First-principles data

DFT (r2SCAN) predicts that ScLiTeSe (space group P3m1) has a shear modulus of 14 GPa and a Young's modulus of 37 GPa.

DFT (r2SCAN) gives SrScIn (space group P63/mmc) a resistivity times mean free path along worst axis of 106 ×10⁻¹⁶ Ω m².

DFT (r2SCAN) gives InZr$_{6}$Sc (space group P4/mmm) a field gradient Vzz (Sc) of -1.46 ×10²¹ V/m², a field gradient's asymmetry (Sc) of 0.00, a quadrupole coupling size (Sc) of 7.75 MHz, a highest NQR line (Sc) of 1.66 MHz, a field gradient Vzz (In) of 3.68 ×10²¹ V/m² and a field gradient's asymmetry (In) of 0.00.

DFT (r2SCAN) gives Y3AsS6 (space group Cmc21) a mean Bader charge (Y) of 2.05 e, a mean Bader charge (As) of 0.91 e and a mean Bader charge (S) of -1.18 e.

DFT-PBEsol predicts that ordered Zn$_{0.5}$Cd$_{0.5}$At$_{2}$ (space group P222$_{1}$) (shear strain of +3.6% between the [010] and [001] directions) has a lowest optical phonon at the zone centre (negative if imaginary) of 16.76 cm⁻¹.

hybrid DFT (HSE06) predicts that the (100) facet of BiSrS$_{2}$F (space group P4/nmm) (BiSrS2F-terminated, with BiSrS2F beneath, from the bulk band edges) has a surface ionization energy of 5.1 eV.

SCAN gives rhodochrosite (manganese carbonate) a bulk modulus of 115 GPa. When MnCO3 (R-3c) is measured, the bulk modulus is 107 GPa (calcite structure, powder, 300 K, high-pressure energy-dispersive XRD).

DFT (r2SCAN) gives Al and Mg on each other's sites in AlRh$_{5}$Mg$_{2}$B$_{2}$ (space group P4/mbm) (charge: 0) an energy to exchange two nearby atoms of 1.23 eV.

DFT (r2SCAN) predicts that Sn$_{2}$Ni$_{3}$La (space group P$\bar{6}$2m) has a nearest neighbours (Ni–Sn) of 2.50 Å and a nearest neighbours (La–Ni) of 3.09 Å.

DFT-PBEsol gives ZnCd$_{3}$SeTe$_{3}$ (space group R3m) (-2.25% (10$\bar{1}$0) biaxial strain, out-of-plane dimension fixed) a lowest optical phonon at the zone centre (negative if imaginary) of 19.07 cm⁻¹.

r2SCAN with spin–orbit coupling gives electrons in ordered In$_{0.875}$Al$_{0.125}$Sb (space group F$\bar{4}$3m) (remark: The undoped crystal's own electrons and holes change the coefficient by 10 μV/K or more up to 10¹⁸ per cm³ at 600 K and up to 10¹⁸ at 900 K, and the second set's often at heavier doping and lower temperature too. Those values hang on the gap, and on giving electrons and holes the same relaxation time. r2SCAN usually makes a gap too narrow. HSE06 gives these bands a gap of 0.38 eV) a Seebeck coefficient at 900 K (doping 1e+18 per cm³) of -113 μV/K and a Seebeck coefficient at 900 K (doping 1e+19 per cm³) of -156 μV/K.

r2SCAN+U gives Ni$_{2}$CoTi$_{3}$P$_{6}$O$_{24}$ (space group P1) an electron density of states mass of 11 m_e, an effective density of conduction states at 300 K of 9.2e+20 per cm³, a distance to the next conduction band of its spin of 0.11 eV, a distance to the conduction bottom of the other spin of 0.00 eV, a hole density of states mass of 13 m_e and an effective density of valence states at 300 K of 1.2e+21 per cm³.

DFT (r2SCAN) gives the (101) surface of GaAlSb2 (space group I-42d) a surface energy of 0.7 J/m2.

DFT (r2SCAN) gives In$_{4}$Au$_{3}$Ca$_{2}$ (space group Pnma) a permittivity at 633 nm (ε1) of -5.4 and a permittivity at 633 nm (ε2) of 22.

DFT (r2SCAN) predicts that the (C$_\text{O}$ + Ti$_\text{In}$) complex in bixbyite In$_{2}$O$_{3}$ (remark: the host may rearrange around C_O–Ti_In(+5); C_O–Ti_In(+5) may not be converged) has a metastable transition level above valence band (+5/+4) of 1.15 eV.

r2SCAN+U gives VKHSe$_{2}$O$_{7}$ (space group P2$_{1}$/m) a field gradient Vzz (Se) of -34.9 ×10²¹ V/m² and a field gradient's asymmetry (Se) of 0.02.

DFT (r2SCAN) gives SnPd$_{3}$La$_{2}$Ge$_{4}$ (space group P$\bar{4}$m2) a states at the Fermi level per eV per atom of its element (Ge 4p) of 0.23.

hybrid DFT (HSE06) predicts that Ga$_{4}$AuSe$_{7}$ (space group Pmn2$_{1}$) has a calculated band gap of 0.0 eV.

r2SCAN+DMFT at 600 K with no U on the anions and a fixed double counting, paramagnetic gives Ni$_{4}$Co$_{2}$N (space group Cmmm) (double counting: fixed, bands: r2scan, kelvin: 600) a paramagnet's gap by DMFT of 0.0 eV and a largest instantaneous local moment along one axis by DMFT of 1.74 μB.

DFT (r2SCAN) predicts that Na6H5Cl (space group C2/m) has a nearest neighbours (Na–H) of 2.31 Å and a nearest neighbours (Na–Cl) of 2.66 Å.

PBEsol+DMFT predicts that Hf3Fe2Ni (space group I4/mmm) (I4/mmm order with 56% unlike pairs) has a largest lasting moment of a d shell in the paramagnet of 0.262 μB, a largest instantaneous moment of a d shell of 1.696 μB and a mass enhancement of the quasiparticles of 1.300.

DFT (r2SCAN) gives HfZrSbAs (space group P-3m1) a nearest neighbours (Hf–As) of 2.67 Å, a nearest neighbours (Zr–As) of 2.68 Å and a nearest neighbours (Hf–Sb) of 2.93 Å.

r2SCAN+U gives TiAl$_{2}$MnO$_{6}$ (space group R3) a net moment of 0.0 μB/atom.

r2SCAN+U+rVV10 gives Mo$_{2}$O$_{2}$BrCl$_{5}$ (space group Cm) an energy of formation of -1.2 eV/atom.

DFT (r2SCAN) gives Ga$_{4}$Au$_{2}$PtCa (space group R$\bar{3}$m) a field gradient Vzz (Ca) of -0.90 ×10²¹ V/m², a field gradient's asymmetry (Ca) of 0.00, a quadrupole coupling size (Ca) of 0.890 MHz and a highest NQR line (Ca) of 0.191 MHz.

SCAN gives Au$_{8}$WNb (space group P4/m) a calculated band gap of 0.0 eV.

DFT (r2SCAN) gives Bi$_{2}$GaAu$_{7}$ (space group P$\bar{4}$m2) a mean Bader charge (Au) of -0.30 e, a mean Bader charge (Ga) of 0.68 e and a mean Bader charge (Bi) of 0.71 e.

DFT (r2SCAN) gives TiTaZn2 (space group P4/mmm) a shear modulus of 78.1 GPa, a Young's modulus of 198 GPa, a Poisson ratio of 0.27, a density of 9.61 g/cm³, a hydrostatic bulk modulus of 142 GPa and a universal anisotropy index of 1.2.

r2SCAN with HSE06 band edges gives the As$_\text{i}$ defect in ordered GaAs$_{0.25}$P$_{0.75}$ (space group P$\bar{4}$3m) (in the growth environment that most promotes this defect) (remark: further charges may be stable) a formation energy with Fermi level at valence band top (charge +3) of 3.51 eV, a formation energy with Fermi level at valence band top (charge +2) of 3.36 eV and a formation energy with Fermi level at valence band top (charge +1) of 3.14 eV.

DFT (r2SCAN) predicts that FeRaIO$_{6}$ (space group P312) has a mean electron mass of 2.50 m_e.

SevenNet-0 (machine-learned potential) gives InNiPdSb (space group P4mm) (remark: without LO-TO splitting) a top optical phonon of 201 cm-1.

DFT (r2SCAN) gives the (211) facet of double perovskite TaScBa$_{2}$O$_{6}$ a surface energy of 1.5 J/m2.